[r2SCAN + spin-orbit coupling] monoclinic SrS₂ (C2/c, no. 15): r2SCAN-calculated gap including spin-orbit effects = 1.72 eV; vs experimental value: SrS2 (C2/c): band gap 2.47 eV (nanostructure, diffuse reflectance)
[DFT (r2SCAN)] Na3NpTi2S6 (C2/m): Vzz(Ti) = 1.52 ×10²¹ V/m², asymmetry parameter η of the Ti EFG tensor = 0.54, magnitude of CQ(Ti) = 9.06 MHz, position of the highest-frequency peak in the titanium NQR spectrum = 1.88 MHz